Calculated properties

formula; space group; system; measured; functional; result
Al3Ru4P; Pmmm, no. 47; -; -; r2SCAN; "states at the Fermi level per eV per atom of its element (Ru 4d) 0.72; states at the Fermi level per eV per atom of its element (Al 3p) 0.11; states at the Fermi level per eV per atom of its element (P 3p) 0.097"
Ba2Zn3Sn; Fmmm; -; -; r2SCAN; "elastic constant (C11) 65.9 GPa; elastic constant (C12) 26.5 GPa; elastic constant (C13) 20.8 GPa; elastic constant (C22) 45.9 GPa; elastic constant (C23) 22.6 GPa; elastic constant (C33) 69.4 GPa"
antiperovskite InTi3N; -; -; -; LDA; lowest optical phonon at the zone centre (negative if imaginary) 171.9 cm⁻¹
SnPtNiSc; F-43m, no. 216; -; -; r2SCAN; "mean Bader charge (Sc) 1.60 e; mean Bader charge (Ni) -0.43 e; mean Bader charge (Pt) -1.51 e; mean Bader charge (Sn) 0.34 e"
BaYb2CuO5; Pnma; -; volume 13.28 Å³/atom (diffraction); r²SCAN+U; volume 13 Å³ per atom
Bi2Mo3O12; P21/c; Mn on Mo's site, site 4e at 0.26 0.13 0.8; -; HSE06; "transition level above valence band (-2/-3) 2.23 eV; transition level below conduction band (-2/-3) 1.46 eV"
NpPbAg2Br8; P-1, no. 2; -; -; r²SCAN+rVV10; mean electron mass 20.00 electron masses
Mg31CuO32; P4/mmm, no. 123; -; -; r2SCAN; bulk modulus 162 GPa